Computed values

tetragonal MoP (I4₁md) by r²SCAN → volume 14 Å³ per atom; vs measured: MoP (P-6m2): volume = 14.35 Å³/atom (diffraction)
Cs3Hg2Cl7 (Pmm2) by HSE → calculated least direct gap 3.81 eV, density 4.32 g/cm³
Pt2SnSb (P-6m2) by r²SCAN → volume 21 Å³ per atom
monoclinic Co₆Ge (C2/m) by r²SCAN → magnetic moment 1.5 μB per atom
kotoite-type Mg₃(BO₃)₂ by r2SCAN+U, scaled to measurement → energy of Mn²⁺'s emission from r2SCAN+U 1.82 eV
tetragonal Pa₂Pd₂Bi (P4/mbm) by r2SCAN+rVV10 → density 13.06 g/cm³, energy above competing phases 78 meV/atom, cohesive energy 5.49 eV/atom, states at Fermi level 1.00 per eV per atom
CaCdS2 (R-3m) by HSE → magnetic moment 0.0 μB per atom
FeNiPtGe (Pmmm) by r²SCAN → root-mean-square Fermi velocity 2.35 10⁵ m/s
wurtzite SiC by GFN1-xTB (tight binding) (remark: without LO-TO splitting) → highest zone-center phonon 712 cm⁻¹; vs measured: SiC (3-layer polytype, F-43m): highest zone-centre phonon = 795 cm⁻¹ (Raman)
triclinic BiNiReO₆ (P-1) by r2SCAN+U → largest atomic moment 1.69 μB, magnetisation 0.00 T, lead of parallel spins over the best other order -5 meV per magnetic atom
LiF, pressurized to 15 GPa by GGA-PBE → bulk modulus 125 GPa; vs measured: LiF (rocksalt, Fm-3m) at ambient pressure: bulk modulus = 69.8 GPa (low-temperature limit)
cubic Rb₂AuTl (Fm-3m) by GGA-PBEsol → lowest plasma frequency of any direction 4.38 eV, highest plasma frequency of any direction 4.38 eV, root-mean-square Fermi velocity 4.76 10⁵ m/s, resistivity times mean free path 13.1 10⁻¹⁶ Ω m², resistivity times mean free path, along the best axis 13.1 10⁻¹⁶ Ω m², resistivity times mean free path, along the worst axis 13.1 10⁻¹⁶ Ω m²
cristobalite-type BPO4 (I-4), +1% biaxial strain in the (100) plane by GGA-PBEsol → electron effective mass 0.58 electron masses
orthorhombic BaSrCo₂O₅ (Pmmm) by r2SCAN linear response → magnon bandwidth by linear response 162 meV, Curie-Weiss temperature by linear response -954 K, magnon speed by linear response 67.5 km/s
NaNCO (R3m), -1.5% biaxial strain in the (0001) plane by r²SCAN → electron effective mass 0.62 electron masses
monoclinic Sb₂Se₂S (P2₁/m) by r²SCAN → volume 28 Å³ per atom